First-principles data

tetragonal VCoPdPt in #119 by DFT (r2SCAN) → ΔEf -0.29 eV per atom
monoclinic Tl3Cu2CdF9 in #5 by r2SCAN+U → Cu-projected spin moment magnitude from a calculation with spin-orbit coupling 0.80 Bohr magnetons
monoclinic C10H19Br2N3 in #4 by r2SCAN+rVV10 → average QTAIM charge of C 0.21 e, average QTAIM charge of H 0.17 e, average QTAIM charge of N -1.26 e, average QTAIM charge of Br -0.74 e
film of MgAg (100) (Pm-3m) on GaSb (110) (F-43m) by r2SCAN+rVV10 → shortest film–substrate distance 2.53 Å, interface dipole potential step ΔV -0.23 eV
orthorhombic CaPdP2O7 in #74 by r2SCAN with spin–orbit coupling (remark: The undoped crystal's own electrons and holes change the coefficient by 10 μV/K or more up to 10¹⁸ per cm³ at 600 K and up to 10¹⁹ at 900 K, and the second set's often at heavier doping and lower temperature too. Those values hang on the gap, and on giving electrons and holes the same relaxation time. r2SCAN usually makes a gap too narrow. HSE06 gives these bands a gap of 2.38 eV) → intrinsic thermopower at 600 K with a scattering rate proportional to the density of states 730 μV K⁻¹, intrinsic thermopower at 900 K with a scattering rate proportional to the density of states 539 μV K⁻¹
rhombohedral Ag3AuSe2 in #155 by DFT (r2SCAN) → frequency of the highest polar LO mode 217 1/cm
rhombohedral Sm2Co5Ga2 in #166 by DFT (r2SCAN) → bare plasma frequency ωpl 1.96 eV, vF,rms 1.98 ×10⁵ m/s, electrical resistivity times electron MFP 28.7 ×10⁻¹⁶ Ω m², minimum unscreened plasma frequency 1.82 eV, highest plasma frequency ωp in any direction 2.21 eV, best-axis ρλ 23.2 ×10⁻¹⁶ Ω m²
B2 RhFe by DFT (r2SCAN) → average DOS within approximately ±0.2 eV of the Fermi level 0.853 states/eV per atom, average vF 3.237 10⁵ m/s, spin polarisation near the Fermi level -82.30 %, G_VRH 85.53 GPa, polycrystalline Young's modulus (Hill) 226.6 GPa, C12 173.2 GPa; vs lab value: Young's modulus 170 GPa (measured Young's modulus)
orthorhombic La2Rh3Al9 in #63 by DFT (r2SCAN) → optical absorption per unit volume of a small spherical particle in water between 400 and 700 nm 10 μm²/μm³, optical absorption per unit volume of a small spherical particle in water between 700 and 1350 nm 4.4 μm²/μm³
SrLa2RhO6 in P21/c, (010) surface, ending in O over O and LaO by DFT (r2SCAN) → magnetization integrated within the sphere around each topmost Rh atom 0.51 Bohr magnetons
monoclinic AgAu3ZnGa in #11 by DFT (r2SCAN) → mean Bader atomic volume of silver 16.3 Å3, mean Bader atomic volume of gold 19.7 Å3, mean Bader atomic volume of zinc 12.1 Å3, mean Bader atomic volume of gallium 13.3 Å3
La3Th4Ga3 in P63mc by DFT (r2SCAN) → ρ 8.66 g cm⁻³, signed distance to the hull of all other phases (positive above) 98 meV atom⁻¹, cohesive energy (E_coh) 4.72 eV per atom, total density of states (TDOS) at EF 1.18 per eV per atom
CuNbO3 in R-3 by DFT (r2SCAN) → me* (∥ ab) 2.4 m0, me* along c 8.6 m0
trigonal CoNbTe2 in #156 by r2SCAN+rVV10 → me* (∥ ab) 0.96 m0, me* along c 1.8 m0
tetragonal Mg5Te4Se in #139 by diffusion Monte Carlo on cohesion (with LDA's fixed nodes) → DMC cohesive energy 3.10 eV per atom
orthorhombic Ta4Ni9Cu3 in #25 by DFT (PBEsol) → volume 12.1 Å3/atom
tetragonal Ca2NpF8 in #139 by DFT (r2SCAN) → Np magnetic moment 2.64 Bohr magnetons
tetragonal NaLi2MoO4 in #121 by DFT (r2SCAN) → max. atomic spin moment ms 0.737 Bohr magnetons
(10-11) hexagonal LaNi2Rh3 surface in #191, outermost layer Ni, subsurface Rh by DFT (r2SCAN) → work function 4.27 eV
monoclinic Pt2Te3S in #12 by r2SCAN+rVV10 → bulk modulus 29 GPa
Cs3Tm3NpS8 in R-3m by r2SCAN+rVV10 shifted to the HSE06 gap (remark: 4f levels left out) → direct absorption edge (α = 1 μm⁻¹) 3.02 eV, computed E_onset − Eg 0.09 eV, direct absorption edge (α = 10 μm⁻¹) 3.87 eV, α_direct at λ = 589 nm 0.00 per μm, ideal solar cell efficiency for a 0.5 μm thick absorber with direct absorption only 2.7 %
triclinic Li2InAlSeS3 in #1 by DFT (PBEsol) → volume 21.7 Å3/atom
orthorhombic LiInS2 in #33 by an optimally tuned hybrid (PBE-based, with a spin-orbit correction) → computed direct–fundamental bandgap difference (optimally tuned hybrid functional) 0.00 eV
rhombohedral Ag3SF in #146 by DFT (r2SCAN) → refractive index for light polarized perpendicular to the c axis 2.554, refractive index for light polarized along the c axis 2.536
orthorhombic LiHf3NiPd2AlSn2 in #44 by r2SCANh → ΔEf -0.73 eV per atom
orthorhombic ScPdSi in #62 by DFT (r2SCAN) → optical absorption per unit volume of a small spherical particle in water between 400 and 700 nm 17 μm²/μm³, optical absorption per unit volume of a small spherical particle in water between 700 and 1350 nm 6.1 μm²/μm³
rhombohedral CsK2InCl6 in #146 by hybrid DFT (HSE06) → lowest ω_opt(Γ) (< 0 if imaginary) 39.02 1/cm
triclinic C6H12N2PdS4 in #2, at 1.5 gigapascals by rVV10 → volume 10.2 Å3/atom
cubic Au7Pt in #225 by LDA+SOC → average DOS within approximately ±0.2 eV of the Fermi level 0.341 states/eV per atom
monoclinic K2(H6TeO6)(SeO4) in #15 by DFT (r2SCAN) → vibrational free energy at 50 K 140 meV atom⁻¹, vibrational free energy at 100 K 137 meV atom⁻¹, vibrational free energy at 200 K 127 meV atom⁻¹, vibrational free energy at 298 K 112 meV atom⁻¹, vibrational free energy at 600 K 35 meV atom⁻¹, vibrational free energy at 1000 K -113 meV atom⁻¹
hexagonal Ti2PbC in #194 by DFT (r2SCAN) → shear modulus 80.7 GPa, E-modulus 200 GPa, Poisson's ratio (μ) 0.24, ρ 8.39 g cm⁻³, bulk modulus (K) 128 GPa, Ranganathan–Ostoja-Starzewski anisotropy index 0.09; vs lab value: density 8.55 g/cm³ (theoretical density from lattice parameters)
tetragonal BaSr3Zn4 in #123 by DFT (r2SCAN) → optical absorption per unit volume of a small spherical particle in water between 400 and 700 nm 38 μm²/μm³, optical absorption per unit volume of a small spherical particle in water between 700 and 1350 nm 7.0 μm²/μm³